Computed values

VNi5Cu2 (I4/mmm, tetragonal) / SevenNet-0 (machine-learned potential) / average volume per atom: 11.2 Å^3/atom
zirconium triselenide (P21/m, monoclinic), +2% [010] uniaxial strain / r2SCAN+D3(BJ) / lattice constant a: 5.410 Å / cell parameter along the b axis: 3.834 Å / cell length c: 9.421 Å / ρ_calc: 5.625 g/cm³ / avg. NN distance r_NN: 2.544 Å / shortest Se–X distance (X in the first shell): 2.343 Å; vs experiment: ZrSe3 (P21/m): a = 5.411, b = 3.749, c = 9.44 Å (on the paper's own axes)
Lu2CuO4 (I4/mmm, tetragonal) / r²SCAN / energy separation to the next valence band of the same spin: 0.71 eV
K3Gd3P4S16 (C2/c, monoclinic) / r2SCAN+rVV10 / number of 3p electrons per potassium atom in filled states: 6.0 / centre of gravity of the occupied K 3p states with respect to the top of the valence band: -12.62 eV / number of 5d electrons per gadolinium atom in filled states: 1.8 / number of 4f electrons per gadolinium atom in filled states: 7.1 / centre of gravity of the occupied Gd 4f states with respect to the top of the valence band: -4.29 eV / number of 3p electrons per phosphorus atom in filled states: 2.8
chalcopyrite MgSnP2 / r2SCAN+rVV10 / average volume per atom: 24.8 Å^3/atom
Cs2ZnPo2 (Ibam, orthorhombic) / HSE06 / calculated minimum direct energy gap: 2.22 eV / calculated band gap including spin-orbit coupling: 1.48 eV / calculated E_g^dir (with SOC): 1.48 eV
Mn3B4 (Immm, orthorhombic) / r²SCAN / optical dielectric constant (real part, 633 nm): 1.1 / imaginary relative permittivity (2nk) at 633 nm: 20
YTi4Rh5 (P4/mmm, tetragonal) / r²SCAN (remark: metallic, and in good metals electrons carry most of the heat) / B/G: 4.32 / longitudinal sound velocity: 5.21 km s⁻¹ / S-wave velocity V_S: 2.19 km s⁻¹ / Debye velocity: 2.48 km s⁻¹ / Debye temperature T_D: 294 K / theoretical minimum κ_L: 0.85 W/m·K
beryllium monoxide (P42/mnm, tetragonal) / r2SCAN shifted to the HSE06 gap / ordinary-ray index of refraction at a wavelength of 589 nm: 1.67 / refractive index along the c axis at 589 nm: 1.66; vs experiment: BeO (P63mc): refractive index = 1.733 (single crystal, at 589 nm, along c, 298 K); BeO (wurtzite, P63mc): refractive index = 1.7201 (single crystal, at 560 nm, in the basal plane, 295.55 K, minimum-deviation prism refractometry)
Ba2Zn4Ga3Sn (P-4m2, tetragonal) / r²SCAN / ρλ along the worst axis: 28.4 ×10⁻¹⁶ Ω m²
Mo3GaC2 (P-6m2, hexagonal) / r²SCAN / formation enthalpy: -0.09 eV atom⁻¹
CaSnSeS (Pmm2) / r2SCAN+rVV10 / elastic modulus c44: 16.3 GPa / elastic modulus c55: 44.2 GPa / elastic modulus c66: 18.3 GPa
SrMnAl4 (Pmma, orthorhombic) / r2SCAN + spin-orbit coupling / magnetic anisotropy constant K: 0.028 MJ/m³ / MCA energy: 0.021 meV per magnetic atom / μ₀H_K: 0.28 T / κ (magnetic hardness): 0.76 / upper limit of the energy product: 12 kJ/m³ / spin-only saturation magnetization μ₀M_s: 0.25 T
LaPtSb (P63mc) / LDA / electronic density of states near the Fermi level (within about 0.2 eV): 0.292 states/eV per atom
KTlTe5 (Cm, monoclinic) / r2SCAN+rVV10 / optical dielectric constant (real part, 633 nm): 9.7 / imaginary relative permittivity (2nk) at 633 nm: 22
YPdIn3 (Pnma, orthorhombic) / r²SCAN / Y-4d N(E_F) per eV per Y atom: 0.77 / Pd-4d N(E_F) per eV per Pd atom: 0.16 / In-5s N(E_F) per eV per In atom: 0.043 / In-5p N(E_F) per eV per In atom: 0.29
Ag(111) (Fm-3m)/SrN2O6(111) (Pa-3) interface / r2SCAN+rVV10 (remark: this method failed a lab check: work of separation) / work of separation W_sep: 0.330 J/m²
Ti3NbPt12 (P4/mmm, tetragonal) / r²SCAN / density of states at the Fermi level: 0.54 per eV per atom
ScFeGe (P4/nmm, tetragonal) / r²SCAN / average Bader volume of Sc: 11.6 Å³ / average Bader volume of Fe: 13.7 Å³ / average Bader volume of Ge: 24.6 Å³
Ti3O3N2 (Cmcm, orthorhombic), at T = 300 K / r²SCAN / cutoff frequency for 50% of the phonon heat transport: 79 cm-1 / cutoff frequency for 90% of the phonon heat transport: 252 cm-1
V5Si (R-3m, rhombohedral) / SevenNet-0 (machine-learned potential) (remark: doubtful: the cells may differ in a second way, such as a distortion that only some of them made, so their differences needn't come from the stated change) / frequency of the lowest Γ-point optical mode (negative values denote imaginary frequencies): 59.64 cm-1
Co3Ge7 (Im-3m) / r²SCAN / shear modulus of elasticity: 78.4 GPa / tensile modulus: 198 GPa / Poisson coefficient: 0.26 / ρ_calc: 7.90 g/cm³ / bulk modulus of elasticity: 139 GPa / universal anisotropy index (5G_V/G_R + K_V/K_R − 6): 0.10
Na4MoO5 (P-1) / r²SCAN / elastic modulus c45: -4.6 GPa / elastic modulus c46: 2.3 GPa / elastic modulus c56: -1.9 GPa
Dy2VO5 (P21/c) / r2SCAN+U / elastic modulus c11: 165 GPa / elastic modulus c12: 137 GPa / elastic modulus c13: 53.2 GPa / elastic modulus c22: 294 GPa / elastic modulus c23: 91.2 GPa / elastic modulus c33: 195 GPa